DFT results

DFT-r2SCAN gives Ba3Zn2Sn3 (space group Cmcm, No. 63) a distance to the convex hull of 59 meV/atom, a cohesive energy (E_coh) of 2.98 eV per atom, a density of states at the Fermi level of 0.03 per eV per atom, a bare Sommerfeld coefficient of 0.56 mJ/(mol K²), a volumetric mass density of 5.90 g cm⁻³ and a SOC-corrected formation energy of -0.631 eV per atom. DFT-r2SCAN predicts that BaNi4As3 (space group P4/mmm, No. 123) has a distance to the convex hull of 53 meV/atom, a cohesive energy (E_coh) of 4.20 eV per atom, a density of states at the Fermi level of 0.61 per eV per atom, a bare Sommerfeld coefficient of 11.44 mJ/(mol K²) and a volumetric mass density of 7.10 g cm⁻³. r2SCAN+rVV10 predicts that ordered La2PTe0.5Se0.5 (space group P2/m, No. 10) has a distance to the convex hull of 13 meV/atom, a cohesive energy (E_coh) of 5.66 eV per atom, a density of states at the Fermi level of 0.41 per eV per atom, a bare Sommerfeld coefficient of 3.92 mJ/(mol K²), a volumetric mass density of 5.85 g cm⁻³ and a SOC-corrected formation energy of -2.006 eV per atom. DFT-r2SCAN gives TiSi2 (space group Pnma, No. 62) a distance to the convex hull of 90 meV/atom, a cohesive energy (E_coh) of 5.13 eV per atom, a density of states at the Fermi level of 0.16 per eV per atom, a bare Sommerfeld coefficient of 1.14 mJ/(mol K²) and a volumetric mass density of 3.99 g cm⁻³. When TiSi2 (C54, Fddd) is measured, the density is 4.04 g/cm³. When TiSi2 (Fddd) is measured, the Sommerfeld coefficient is 3.36 mJ/(mol K²) (from 1.6 to 22 K, from the heat capacity, on a single crystal). DFT-r2SCAN gives La2ZrCo (space group Pnma) a distance to the convex hull of 233 meV/atom, a cohesive energy (E_coh) of 4.50 eV per atom, a density of states at the Fermi level of 1.20 per eV per atom, a bare Sommerfeld coefficient of 11.32 mJ/(mol K²) and a volumetric mass density of 6.74 g cm⁻³. DFT-r2SCAN predicts that TaFeNiIr (space group Pmmm) has a distance to the convex hull of 40 meV/atom, a cohesive energy (E_coh) of 6.47 eV per atom, a density of states at the Fermi level of 0.37 per eV per atom, a bare Sommerfeld coefficient of 3.52 mJ/(mol K²), a volumetric mass density of 15.19 g cm⁻³ and a SOC-corrected formation energy of -0.378 eV per atom. DFT-r2SCAN gives Nb2NiGe (space group P21/m, No. 11) a distance to the convex hull of 77 meV/atom, a cohesive energy (E_coh) of 5.74 eV per atom, a density of states at the Fermi level of 0.79 per eV per atom, a bare Sommerfeld coefficient of 7.48 mJ/(mol K²) and a volumetric mass density of 8.48 g cm⁻³. DFT-r2SCAN gives HfPdPtAu (space group I-4m2) a distance to the convex hull of 10 meV/atom, a cohesive energy (E_coh) of 5.74 eV per atom, a density of states at the Fermi level of 0.28 per eV per atom, a bare Sommerfeld coefficient of 2.64 mJ/(mol K²), a volumetric mass density of 16.96 g cm⁻³ and a SOC-corrected formation energy of -0.856 eV per atom. DFT-r2SCAN gives SrRu2BP (space group I4mm) a distance to the convex hull of 0.0 meV/atom, a cohesive energy (E_coh) of 5.53 eV per atom, a density of states at the Fermi level of 0.22 per eV per atom, a bare Sommerfeld coefficient of 2.55 mJ/(mol K²) and a volumetric mass density of 6.34 g cm⁻³. DFT-r2SCAN predicts that Ni12ZnGa3 (space group P4/mmm, No. 123) has a distance to the convex hull of 6 meV/atom, a cohesive energy (E_coh) of 4.35 eV per atom, a density of states at the Fermi level of 0.54 per eV per atom, a bare Sommerfeld coefficient of 20.3 mJ/(mol K²) and a volumetric mass density of 9.18 g cm⁻³. DFT-r2SCAN predicts that Sc2RuP (space group Amm2) has a distance to the convex hull of 121 meV/atom, a cohesive energy (E_coh) of 5.44 eV per atom, a density of states at the Fermi level of 0.55 per eV per atom, a bare Sommerfeld coefficient of 5.24 mJ/(mol K²) and a volumetric mass density of 5.26 g cm⁻³. DFT-r2SCAN gives Mg2AgIn (space group I4/mmm, No. 139) a distance to the convex hull of 36 meV/atom, a cohesive energy (E_coh) of 2.31 eV per atom, a density of states at the Fermi level of 0.33 per eV per atom, a bare Sommerfeld coefficient of 3.16 mJ/(mol K²) and a volumetric mass density of 5.57 g cm⁻³. DFT-r2SCAN predicts that La2VRh3As4 (space group P-4m2, No. 115) has a distance to the convex hull of 41 meV/atom, a cohesive energy (E_coh) of 5.08 eV per atom, a density of states at the Fermi level of 0.39 per eV per atom, a bare Sommerfeld coefficient of 9.1 mJ/(mol K²) and a volumetric mass density of 8.21 g cm⁻³. DFT-r2SCAN gives Sr4Pt3Au (space group Pmm2, No. 25) a distance to the convex hull of 12 meV/atom, a cohesive energy (E_coh) of 4.33 eV per atom, a density of states at the Fermi level of 0.28 per eV per atom, a bare Sommerfeld coefficient of 5.20 mJ/(mol K²), a volumetric mass density of 8.70 g cm⁻³ and a SOC-corrected formation energy of -0.827 eV per atom. DFT-r2SCAN gives VCr (space group Imma, No. 74) a distance to the convex hull of 36 meV/atom, a cohesive energy (E_coh) of 4.04 eV per atom, a density of states at the Fermi level of 0.91 per eV per atom, a bare Sommerfeld coefficient of 4.28 mJ/(mol K²) and a volumetric mass density of 6.79 g cm⁻³. DFT-r2SCAN predicts that La6Mg5Sn (space group Cmmm) has a distance to the convex hull of 27 meV/atom, a cohesive energy (E_coh) of 3.21 eV per atom, a density of states at the Fermi level of 1.01 per eV per atom, a bare Sommerfeld coefficient of 28.7 mJ/(mol K²), a volumetric mass density of 4.74 g cm⁻³ and a SOC-corrected formation energy of -0.261 eV per atom. DFT-r2SCAN gives IrSi64 (space group R-3m, No. 166) a distance to the convex hull of 58 meV/atom, a cohesive energy (E_coh) of 4.67 eV per atom, a density of states at the Fermi level of 0.14 per eV per atom, a bare Sommerfeld coefficient of 21.4 mJ/(mol K²), a volumetric mass density of 2.54 g cm⁻³ and a SOC-corrected formation energy of 0.032 eV per atom. DFT-r2SCAN gives FeAl2 (space group Pnma) a distance to the convex hull of 56 meV/atom, a cohesive energy (E_coh) of 4.14 eV per atom, a density of states at the Fermi level of 0.41 per eV per atom, a bare Sommerfeld coefficient of 2.91 mJ/(mol K²) and a volumetric mass density of 4.60 g cm⁻³. DFT-r2SCAN gives Ca2Pt2P (space group C2/c, No. 15) a distance to the convex hull of 104 meV/atom, a cohesive energy (E_coh) of 4.86 eV per atom, a density of states at the Fermi level of 0.40 per eV per atom, a bare Sommerfeld coefficient of 4.75 mJ/(mol K²), a volumetric mass density of 8.34 g cm⁻³ and a SOC-corrected formation energy of -1.051 eV per atom. DFT-r2SCAN predicts that Ti6RhPd (space group Cmmm, No. 65) has a distance to the convex hull of 75 meV/atom, a cohesive energy (E_coh) of 5.05 eV per atom, a density of states at the Fermi level of 0.84 per eV per atom, a bare Sommerfeld coefficient of 15.76 mJ/(mol K²) and a volumetric mass density of 6.44 g cm⁻³. DFT-r2SCAN predicts that Mg8Au2In (space group C2/m) has a distance to the convex hull of 69 meV/atom, a cohesive energy (E_coh) of 2.37 eV per atom, a density of states at the Fermi level of 0.39 per eV per atom, a bare Sommerfeld coefficient of 10.2 mJ/(mol K²), a volumetric mass density of 4.85 g cm⁻³ and a SOC-corrected formation energy of -0.296 eV per atom. DFT-r2SCAN predicts that Ca5Zn2Al (space group I4/mcm, No. 140) has a distance to the convex hull of 0.0 meV/atom, a cohesive energy (E_coh) of 2.33 eV per atom, a density of states at the Fermi level of 0.70 per eV per atom, a bare Sommerfeld coefficient of 13.20 mJ/(mol K²) and a volumetric mass density of 2.49 g cm⁻³. DFT-r2SCAN gives V2Ni3Rh3 (space group Pmmm, No. 47) a distance to the convex hull of 19 meV/atom, a cohesive energy (E_coh) of 5.26 eV per atom, a density of states at the Fermi level of 0.73 per eV per atom, a bare Sommerfeld coefficient of 13.84 mJ/(mol K²) and a volumetric mass density of 9.91 g cm⁻³. DFT-r2SCAN predicts that Ta3MoS6 (space group P6322, No. 182) has a distance to the convex hull of 21 meV/atom, a cohesive energy (E_coh) of 5.87 eV per atom, a density of states at the Fermi level of 0.10 per eV per atom, a bare Sommerfeld coefficient of 2.3 mJ/(mol K²), a volumetric mass density of 7.79 g cm⁻³ and a SOC-corrected formation energy of -1.140 eV per atom. DFT-r2SCAN predicts that La5InSn3 (space group P63/mcm, No. 193) has a distance to the convex hull of 77 meV/atom, a cohesive energy (E_coh) of 4.33 eV per atom, a density of states at the Fermi level of 0.79 per eV per atom, a bare Sommerfeld coefficient of 16.65 mJ/(mol K²), a volumetric mass density of 6.68 g cm⁻³ and a SOC-corrected formation energy of -0.797 eV per atom. DFT-r2SCAN gives Ca3Mg2Ag7 (space group R-3m, No. 166) a distance to the convex hull of 28 meV/atom, a cohesive energy (E_coh) of 2.71 eV per atom, a density of states at the Fermi level of 0.50 per eV per atom, a bare Sommerfeld coefficient of 14.2 mJ/(mol K²) and a volumetric mass density of 5.87 g cm⁻³. DFT-r2SCAN gives MgNiZn11 (space group C2/m, No. 12) a distance to the convex hull of 50 meV/atom, a cohesive energy (E_coh) of 1.81 eV per atom, a density of states at the Fermi level of 0.32 per eV per atom, a bare Sommerfeld coefficient of 9.8 mJ/(mol K²) and a volumetric mass density of 7.09 g cm⁻³. DFT-r2SCAN predicts that Fe8Co (space group I4/mmm) has a distance to the convex hull of 2 meV/atom, a cohesive energy (E_coh) of 4.73 eV per atom, a density of states at the Fermi level of 0.71 per eV per atom, a bare Sommerfeld coefficient of 14.94 mJ/(mol K²) and a volumetric mass density of 8.01 g cm⁻³. r2SCAN+rVV10 predicts that HgIn4Se3 (space group Pmn21) has a distance to the convex hull of 124 meV/atom, a cohesive energy (E_coh) of 2.80 eV per atom, a density of states at the Fermi level of 0.013 per eV per atom, a bare Sommerfeld coefficient of 0.24 mJ/(mol K²), a volumetric mass density of 5.78 g cm⁻³ and a SOC-corrected formation energy of -0.384 eV per atom. DFT-r2SCAN predicts that Y2CoNi3P4 (space group P-4m2, No. 115) has a distance to the convex hull of 40 meV/atom, a cohesive energy (E_coh) of 5.08 eV per atom, a density of states at the Fermi level of 0.20 per eV per atom, a bare Sommerfeld coefficient of 4.7 mJ/(mol K²) and a volumetric mass density of 6.30 g cm⁻³. DFT-r2SCAN predicts that Sr2CaAu4Al3 (space group P-4m2, No. 115) has a distance to the convex hull of 71 meV/atom, a cohesive energy (E_coh) of 3.68 eV per atom, a density of states at the Fermi level of 0.51 per eV per atom, a bare Sommerfeld coefficient of 12.1 mJ/(mol K²), a volumetric mass density of 7.75 g cm⁻³ and a SOC-corrected formation energy of -0.691 eV per atom. DFT-r2SCAN gives GdB12 (space group Fm-3m, No. 225) a distance to the convex hull of 14 meV/atom, a cohesive energy (E_coh) of 6.28 eV per atom, a density of states at the Fermi level of 0.08 per eV per atom, a bare Sommerfeld coefficient of 2.3 mJ/(mol K²) and a volumetric mass density of 4.50 g cm⁻³. Experiment gives it a density of 4.475 g/cm³ (cubic).